Simulation summary

SSe2Zn3 in Cc; HSE06; lattice constant a 6.865 Å; lattice parameter b 11.90 Å; length of lattice vector c 6.863 Å; density ρ 4.853 g cm⁻³; ⟨dNN⟩ 2.391 Å; interaxial angle β in the conventional cell 109.4 deg
AlLa in Cmcm, substitutional Cd on the Al site (4-fold site), 6.25% Cd doping; r²SCAN; lattice constant a 9.471 Å; lattice parameter b 7.813 Å; length of lattice vector c 5.777 Å; ⟨d⟩ from the doped site to its 4 NNs 2.845 Å; change in average atomic volume 0.630 %
Pt4SSe4Te3 in P1; rVV10; lattice constant a 3.913 Å; lattice parameter b 6.743 Å; length of lattice vector c 11.40 Å
delta-NbNi3; r²SCAN; lattice constant a 4.213 Å; length of lattice vector c 4.511 Å [measured: a = 4.26, b = 5.116, c = 4.565 Å (diffraction, on the paper's own axes)]
WMnFeGa in P4222; r²SCAN; lattice constant a 5.855 Å; length of lattice vector c 5.839 Å; density ρ 12.09 g cm⁻³; ⟨dNN⟩ 2.522 Å; shortest Mn–X distance (X in the first shell) 2.504 Å; d_max from Mn to its first coordination shell 2.562 Å
C6Cr23 in Fm-3m; r2SCAN+rVV10; lattice constant a 10.620 Å [measured: a = 10.638 Å (cubic)]
AsCu3S4 in P-43m, substitutional Fe on the As site, 1 out of 4; r²SCAN; lattice constant a 5.242 Å; ⟨d⟩ from the doped site to its 4 NNs 2.258 Å; change in average atomic volume -0.965 %
AgAl5BaNi in C2/m, -1.5% uniaxial deformation along [010]; r²SCAN; lattice constant a 8.396 Å; lattice parameter b 10.06 Å; length of lattice vector c 8.361 Å; density ρ 4.729 g cm⁻³; ⟨dNN⟩ 2.553 Å; shortest Ni–X distance (X in the first shell) 2.294 Å